Calculated properties

compound & symmetry & system & method & remark & result & experiment \\
\hline
LaYAgZn & #99 & - & r2SCAN & - & imaginary dielectric function ε_2 (interband only) at 0.5 eV 67; imaginary dielectric function ε_2 (interband only) at 0.75 eV 55; imaginary dielectric function ε_2 (interband only) at 1 eV 35; imaginary dielectric function ε_2 (interband only) at 1.25 eV 28; imaginary dielectric function ε_2 (interband only) at 1.5 eV 20; imaginary dielectric function ε_2 (interband only) at 2 eV 15 & - \\
KNiPaS4 & P-1 & - & r²SCAN shifted to the HSE06 gap & - & long-wavelength limit of the optical refractive index n_∞ 2.56; ion-clamped dielectric constant 6.56; 589 nm refractive index 3.03; zero-frequency electronic birefringence Δn(0) 0.409; birefringence value (Δn) at λ = 589 nm 0.805; optical absorption edge at 1 μm⁻¹ (direct transitions only) 2.19 eV & - \\
Tl₄Ta₂S₁₁(001) & #2 & outermost layer Tl, subsurface S, from the bulk band edges & HSE06 & - & CBM depth below vacuum 3.3 eV & - \\
BAs(001)/Be interface & - & - & r2SCAN & - & interfacial energy 1.72 J/m^2 & - \\
WMoS₃Se & #31 & 2D sheet, 3 ML & rVV10 & - & cleavage energy 0.5 J/m^2 & - \\
AuCrS2 & R-3m & - & r2SCAN & - & volume 19 Å³/atom & AuCrS2 (R3m): volume 18.78 Å³/atom (diffraction) \\
Ge0.9375Sn0.0625/Si0.125Ge0.78125Sn0.09375 on Si0.25Ge0.75(001) & - & - & HSE06+SOC & - & conduction band step from the first layer to the second layer 0.0480 eV; valence band step from the second layer to the first layer 0.0433 eV; theoretical band gap of the first layer 0.521 eV; theoretical band gap of the second layer 0.612 eV & - \\
Ni₃AgN & #221 & - & r2SCAN & - & softest optical mode frequency at q = 0 (negative if unstable) 150.1 cm^-1 & - \\
BaCuSnP & #129 & - & r²SCAN+rVV10 & - & barium 5d density of states at the Fermi energy per eV per barium atom 0.41; copper 3d density of states at the Fermi energy per eV per copper atom 0.31; tin 5s density of states at the Fermi energy per eV per tin atom 0.035; tin 5p density of states at the Fermi energy per eV per tin atom 0.67; phosphorus 3p density of states at the Fermi energy per eV per phosphorus atom 0.76 & - \\
Sr5Rh14B10 & Fmmm & (115) surface & r2SCAN & - & electron work function 3.1 eV & - \\
C₁₇H₁₃NO₂ & #4 & - & r²SCAN+rVV10 & - & energy above hull (E_hull) 200 meV per atom; cohesive energy of the solid 5.31 eV/atom; crystallographic density D_x 1.51 g/cm³ & - \\
Mn2Si(P2O7)2 & C2/c & - & r²SCAN+U & - & maximum phonon frequency 1310 cm^-1; maximum ω_LO(Γ) 1310 cm^-1; phonon band centre 522 cm^-1; Debye temperature θ_D from the average phonon frequency 1001 K; maximum phonon gap 148 cm^-1; phonon zero-point energy E_ZP 97.1 meV per atom & - \\
Ca₆Au₅ & #71 & - & r2SCAN & - & volume 26 Å³/atom & - \\
non-crystalline GeTeS (atomic ratio Ge:Te:S = 13:37:50) & - & - & r²SCAN+rVV10 & a learned potential made the glass; this method failed its lab check; its conductivities tend to be low & Allen-Feldman thermal conductivity at 600 K 0.132 W/(m K) & - \\
CoGa3 & P42/mnm & - & HSE06 & - & net magnetization 0.0 μ_B/atom & - \\
cubic boron nitride & - & +3.6% axial strain along [001] at fixed cross-section & PBEsol+D3 & without LO-TO splitting & highest optical phonon frequency at Γ 1048 cm^-1 & unstrained BN (zinc blende (cubic), F-43m): highest zone-centre phonon 1056 cm⁻¹ (Raman scattering) \\